r2SCAN+rVV10 run on orthorhombic AuCOCl (Cmcm) finished: energy above hull = 147 meV/atom, cohesive energy = 4.45 eV/atom, density = 5.32 g/cm³, formation energy with spin-orbit coupling = -0.526 eV/atom
r2SCAN+rVV10 run on Co(0001) on a molybdenum disilicide-type WSi2(001) substrate (remark: this method failed its lab check) finished: work of separation = 4.09 J/m², work of adhesion (at most twice the metal's surface energy) = 4.09 J/m², contact angle = 53 degrees
HISS run on CdHg2Se3 (Cc), (010) surface, 6.5 Å film finished: surface electron affinity = 4.2 eV
r2SCAN+rVV10 run on triclinic C16H10BrNO4 (P-1) finished: mean Bader basin volume (C) = 10.1 Å³, mean Bader basin volume (H) = 6.0 Å³, mean Bader basin volume (O) = 16.4 Å³, mean Bader basin volume (N) = 7.3 Å³, mean Bader basin volume (Br) = 35.1 Å³
r2SCAN run on monoclinic Mg3Pd4Al7 (C2/m) finished: absorption of a small sphere in water (400 to 700 nm) = 14 μm²/μm³, absorption of a small sphere in water (700 to 1350 nm) = 3.3 μm²/μm³
r2SCAN run on tetragonal Mn2RhAuN (P4/mmm) finished: formation energy = -0.4 eV/atom
r2SCAN run on Mn3SnGe2 (P6/mmm) finished: shear modulus = 54 GPa
LDA run on γ-CuTi-type TiAg, under +3.6% shear between [100] and [001] (remark: without LO-TO splitting) finished: highest zone-center phonon = 310 cm-1
r2SCAN run on hexagonal Nb3InB2 (P63/mmc) finished: mean Bader basin volume (Nb) = 14.1 Å³, mean Bader basin volume (In) = 24.3 Å³, mean Bader basin volume (B) = 12.4 Å³
r2SCAN run on cubic chromium monogermanide (CrGe) (P213), under biaxial strain of +0.5% in the (001) plane finished: lowest optical phonon at the zone centre (negative if imaginary) = 118.0 cm⁻¹
PBEsol run on tetragonal ordered Cs0.5Rb0.5LiS (P4mm) finished: lowest optical phonon at the zone centre (negative if imaginary) = 66.21 cm⁻¹, mean electronic relative permittivity = 4.118, long-wavelength refractive index (mean over directions) = 2.029, birefringence (extraordinary less ordinary index) = -0.047
r2SCAN run on rhombohedral Zr2NbMoC4 (R3m) finished: unscreened plasma energy of free electrons = 3.64 eV, least unscreened plasma energy over polarisations = 3.54 eV, lowest plasmon = 22.00 eV, plasmonic quality −ε1/ε2 at 633 nm = 0.03, sunlight absorbed by an opaque piece = 46 %, daylight through a 10 nm film = 34 %
r2SCAN+rVV10 run on tetragonal BaIrGeBi (P4/nmm) finished: electrons per atom (filled shells, Ba 5p) = 6.0, band centre from the Fermi level (filled shells, Ba 5p) = -13.80 eV, electrons per atom (filled shells, Ir 5d) = 8.2, band centre from the Fermi level (filled shells, Ir 5d) = -3.04 eV, electrons per atom (filled shells, Ge 4s) = 1.6, band centre from the Fermi level (filled shells, Ge 4s) = -8.89 eV
r2SCAN run on InZr5S8 (C2/m) finished: bulk modulus = 56 GPa
r2SCAN+rVV10 run on orthorhombic Bi3GaS6 (Cmc21), (110) surface plane, S-terminated, with Bi, S and S beneath finished: filled surface states above valence top = 0.26 eV, tensile surface stress averaged over directions = 0.3 N/m
r2SCAN shifted to the HSE06 gap run on BaV2O5(SeO3) (Pnma) finished: refractive index at long wavelengths = 2.09, electronic permittivity = 4.37, refractive index at 589 nm = 2.18, birefringence at long wavelengths = 0.061, birefringence at 589 nm = 0.098, Abbe number = 16
r2SCAN run on Pa2S3 (Pnma) finished: largest spin moment within a sphere = 0.96 μB, best other order less best altermagnet = -7.2 meV per magnetic atom
r2SCAN+rVV10 run on hexagonal CrV3S8 (P-6m2) finished: formation energy = -0.9 eV/atom
r2SCAN run on monoclinic Sc6Zr2N (C2/c) finished: elastic constant (C11) = 146 GPa, elastic constant (C12) = 34.2 GPa, elastic constant (C13) = 36.0 GPa, elastic constant (C22) = 137 GPa, elastic constant (C23) = 54.0 GPa, elastic constant (C33) = 147 GPa
r2SCAN run on distorted perovskite strontium hafnium sulfide finished: rms displacement along one axis at 298 K (Sr) = 0.109 Å, rms displacement along one axis at 298 K (Hf) = 0.082 Å, rms displacement along one axis at 298 K (S) = 0.097 Å
r2SCAN run on monoclinic Pa5Zr (C2/m) finished: resistivity times mean free path along worst axis = 11.3 ×10⁻¹⁶ Ω m²
r2SCAN run on hexagonal ZrTi6Bi6 (P6/mmm) finished: elastic constant (C11) = 179 GPa, elastic constant (C12) = 58.7 GPa, elastic constant (C13) = 45.5 GPa, elastic constant (C33) = 180 GPa, elastic constant (C44) = 44.4 GPa
r2SCAN+rVV10 run on orthorhombic digallium pentatelluride (Ga2Te5) (Cmc21), temp. 600 K finished: median speed (heat carriers along the best direction) = 1.2 km/s, median lifetime (heat carriers along the best direction) = 7.3 ps
r2SCAN+rVV10 shifted to the HSE06 gap run on orthorhombic Sr2ZnBi2 (Pbcm) finished: calculated onset above band gap = 0.25 eV, onset of direct absorption at 10 per μm = 1.59 eV, direct absorption at 589 nm = 39 per μm, efficiency of an ideal solar cell 0.5 μm thick by direct absorption = 17.7 %
r2SCAN run on tetragonal sodium niobate (P4/mbm) finished: field gradient Vzz (Na) = 1.08 ×10²¹ V/m², field gradient's asymmetry (Na) = 0.47, quadrupole coupling size (Na) = 2.70 MHz, highest NQR line (Na) = 1.40 MHz, field gradient Vzz (Nb) = 0.35 ×10²¹ V/m², field gradient's asymmetry (Nb) = 0.00 [experiment: NaNbO3 (Pmc21): quadrupole coupling 2.1 MHz (for Na, for ²³Na, the larger of two sites, by nuclear magnetic resonance, on a sample made by solid-state synthesis), field gradient asymmetry 0.7 (for Nb, give or take 0.1, by nuclear magnetic resonance)]
r2SCAN+rVV10 run on SnS (Amm2) finished: interband ε2 (0.5 eV) = 0.12, interband ε2 (0.75 eV) = 1.5, interband ε2 (1 eV) = 1.9, interband ε2 (1.25 eV) = 2.4, interband ε2 (1.5 eV) = 3.3, interband ε2 (2 eV) = 13
r2SCAN run on TiFeRhGa (F-43m), at 300 K finished: median free path (heat carriers) = 30 nm, median speed (heat carriers) = 2.8 km/s, median lifetime (heat carriers) = 13 ps
r2SCAN run on monoclinic Tm(SO4)(OH) (P21/c) finished: electron effective mass = 0.99 m_e
r2SCAN with HSE06 band edges run on tetragonal BaPt2S3 (P41212), S monovacancy, on the 8b lattice site at 0.17, 0.26, 0.75 (remark: further charges may be stable) finished: unpaired electrons (charge +1) = 1, unpaired electrons (charge 0) = 0.00
r2SCAN+rVV10 run on cubic ordered In0.875Ga0.125P (F-43m) finished: density = 4.70 g/cm³, energy above competing phases = 14 meV/atom, cohesive energy = 3.48 eV/atom
r2SCAN+rVV10 with HSE06 band edges run on Bi(0001) on a berlinite-type GaPO4(01−12) substrate finished: electron barrier = 2.26 eV
r2SCAN run on orthorhombic TiPt2Cu (Pmmn) finished: volume = 14 Å³/atom